Computed values

Q: What does HSE06+BSE give for zircon-type ScVO<sub>4</sub> (ε = -3.6% along [001], all other strain components zero)?
A: The binding energy of the first direct exciton is 0.494 eV, the optical reflectivity at a wavelength of 589 nm is 15.40 % and the refractive index at a wavelength of 589 nm is 2.292.

Task: estimate the r2SCAN+rVV10 result for NbO2 in P21/c.
Answer: net magnetization 0.00 Bohr magnetons per atom

Task: estimate the r2SCAN+rVV10 result for KLi<sub>2</sub>Np<sub>3</sub>S<sub>8</sub> in #160.
Answer: total m<sub>s</sub> (with SOC) 7.62 μB per formula unit

Q: What does DFT (r2SCAN) give for BaMg<sub>11</sub>Ag in #12?
A: The barium 5d density of states at the Fermi energy per eV per barium atom is 1.39 and the silver 4d density of states at the Fermi energy per eV per silver atom is 0.028.

Q: What does r2SCAN+rVV10 give for Cs<sub>3</sub>LiNp<sub>3</sub>S<sub>8</sub> in #166?
A: The m<sub>e</sub>* in the ab plane is 31 m0.

Q: What does r2SCAN with HSE06 band edges give for a ScGa<sub>3</sub> contact to GaN(000-1) (remark: this method failed its lab check)?
A: The n-type SBH is 1.08 eV and the p-type SBH is 2.07 eV.

Q: What does r2SCAN+U give for Ba<sub>2</sub>EuPuO<sub>6</sub> in #14?
A: The max. atomic-sphere spin moment m<sub>s</sub> is 5.94 Bohr magnetons and the total energy of the lowest non-AM ordering minus that of the lowest AM ordering is -4.0 meV per magnetic atom.

Q: What does EAM (force field) give for awaruite (Ni<sub>3</sub>Fe) (+4.5% biaxial strain parallel to (111))?
A: The atomic volume is 11.1 Å³ per atom.
Experiment gives unstrained Ni3Fe (Pm-3m) a volume of 11.14 Å³/atom (diffraction).

Task: estimate the DFT (LDA) result for V2Sn in I4/mmm (+2% biaxial strain in the (100) plane).
Answer: softest optical mode frequency at q = 0 (negative if unstable) 163.7 cm^-1

Task: estimate the DFT (PBEsol) result for the LiN<sub>3</sub> (11-20) surface in #166 (6.5 Å thick film).
Answer: surface energy σ 0.14 J m-2

Q: What does HISS give for ZrPdGa in Cm?
A: The atomic volume is 17.0 Å³ per atom.

Task: estimate the r2SCAN+rVV10 result for C<sub>4</sub>H<sub>5</sub>ON<sub>2</sub>I in #2.
Answer: C44 4.6 GPa, C55 9.9 GPa, C66 8.5 GPa, C14 -1.1 GPa, C15 6.6 GPa and C16 -1.7 GPa

Task: estimate the r2SCAN+rVV10+SOC result for the (11-20) surface of Sc2SbS in R-3m (9.5 Å film).
Answer: density of states N(E) averaged over approximately E<sub>F</sub> ± 0.2 eV 0.460 states/eV per atom

Task: estimate the r2SCAN+rVV10 result for CuAu(101) in contact with polar orthorhombic hafnia-structured ZrO<sub>2</sub>(210) (remark: this method failed a lab check: a work of adhesion's change between two substrates).
Answer: separation work 1.01 J m-2, work of adhesion W<sub>ad</sub> (at most 2γ_metal) 1.01 J m-2 and Young–Dupré contact angle 106 deg

Task: estimate the DFT (r2SCAN) result for BaMg3Ga in P21/m.
Answer: ε<sub>2</sub> at 3 eV excluding the intraband (Drude) term 9.8 and ε<sub>2</sub> at 5 eV excluding the intraband (Drude) term 2.4

Q: What does DFT (r2SCAN) give for wurtsalt ZnZrN<sub>2</sub>?
A: The BTE-calculated LTC along the a axis at 300 K using r2SCAN is 8.31 W/(m·K), the lattice thermal conductivity along the b axis at 300 K (BTE, r2SCAN) is 8.31 W/(m·K), the lattice thermal conductivity along the c axis at 300 K (BTE, r2SCAN) is 7.46 W/(m·K), the phonon mean free path at 50% cumulative lattice thermal conductivity at 300 K (BTE, r2SCAN) is 20.9 nm, the Tr(κ<sub>L</sub>)/3 of the isotopically pure material at 300 K (BTE, r2SCAN functional) is 8.21 W/(m·K) and the proportion of heat-carrying phonon scattering due to four-phonon interactions in an r2SCAN BTE calculation at 300 K is 9.7 %.

Task: estimate the r2SCAN+rVV10 result for Fm-3m ThSe(100) on Fm-3m K2S(110) (remark: this method failed a lab check: work of separation).
Answer: ideal work of separation (W<sub>sep</sub>) 0.57 J m-2

Q: What does DFT (r2SCAN) give for RhPt<sub>3</sub>Sn<sub>4</sub> in #10?
A: The tin 5p occupation number per atom is 2.5 and the centre of gravity of the occupied Sn 5p states with respect to the Fermi energy is -3.72 eV.

Q: What does DFT (PBEsol) give for ordered Mg<sub>0.4</sub>Zn<sub>0.6</sub>S<sub>0.2</sub>Te<sub>0.8</sub> in #160 (under biaxial strain of +1.5% in the (11-20) plane, other dimensions fixed)?
A: The energy relative to the unstrained structure is 4.197 meV atom⁻¹ and the ⟨σ<sub>∥</sub>⟩ (tension positive) is 1.564 GPa.

Task: estimate the DFT (r2SCAN) result for Cu2TeS3 in Cc (remark: without LO-TO splitting).
Answer: highest phonon wavenumber at q = 0 (without LO–TO splitting) 339 cm^-1

Q: What does DFT (r2SCAN) give for AgPdO(AsO4) in C2/c?
A: The silver 4d occupation number per atom is 9.7, the centre of gravity of the occupied Ag 4d states with respect to the Fermi energy is -2.13 eV, the palladium 4d occupation number per atom is 7.9, the centre of gravity of the occupied Pd 4d states with respect to the Fermi energy is -4.28 eV, the arsenic 4s occupation number per atom is 0.6 and the centre of gravity of the occupied As 4s states with respect to the Fermi energy is -10.57 eV.

Q: What does DFT (r2SCAN) give for the Fe<sub>2</sub>Pt<sub>3</sub> (101) surface in #43?
A: The surface energy σ is 1.85 J m-2.

Q: What does r2SCAN+rVV10 give for C20H15BrN2OS in P-1?
A: The hole effective mass along a direction 12° from [1−10] is 20 m0.

Q: What does DD-RSH-CAM give for Ti on Ta's site in B-Ta2O5 in C2/c?
A: The (-2/-1) level relative to the valence band maximum is 4.27 eV.

Q: What does DFT (PBEsol) give for LiLa<sub>2</sub>AuO<sub>2</sub>Te<sub>2</sub> in #115 (remark: without LO-TO splitting)?
A: The highest phonon wavenumber at q = 0 (without LO–TO splitting) is 403 cm^-1.

Task: estimate the hybrid DFT (HSE06) result for the CaBiRuO<sub>6</sub> (0001) surface in #163 (top layer a half-occupied layer of Ca, then 3 O, from the bulk band edges).
Answer: surface IP 8.31 eV

Task: estimate the DFT (r2SCAN) result for a Ta contact to GaAs(110).
Answer: areal energy density of the interface 0.0848 J m-2

Q: What does DFT (r2SCAN) give for HgRuF<sub>6</sub> in #2?
A: The valence band edge splitting ΔE<sub>v</sub> between spin channels is 0.70 eV and the opposite-spin conduction band edge above the CBM is 0.97 eV.

Task: estimate the DD-PBE0 result for PbTi<sub>2</sub>SnO<sub>6</sub> in #38 (+1.2% biaxial strain parallel to (001)).
Answer: calculated smallest direct gap 2.478 eV

Q: What does r2SCAN+rVV10 give for K2NaCdI6 in P1?
A: The D(E<sub>F</sub>) with spin-orbit interaction is 0.06 per eV per atom.

Q: What does r2SCAN with HSE06 band edges give for the point defect Zr<sub>Y</sub> in CaFe2O4-type SrY<sub>2</sub>O<sub>4</sub> (Wyckoff site 4c, atomic coordinates 0.08, 0.25, 0.89) (remark: further charges may be stable)?
A: The emission FWHM at 300 K for hole capture in charge state 0 is 0.65 eV.

Q: What does r2SCAN with HSE06 band edges give for interstitial O in Ag2Ta4O11 in R-3c (in equilibrium with the phases into which the crystal would decompose)?
A: The defect formation energy at the valence band maximum (q = 0) is 2.13 eV and the defect formation energy at the valence band maximum (q = -2) is 5.08 eV.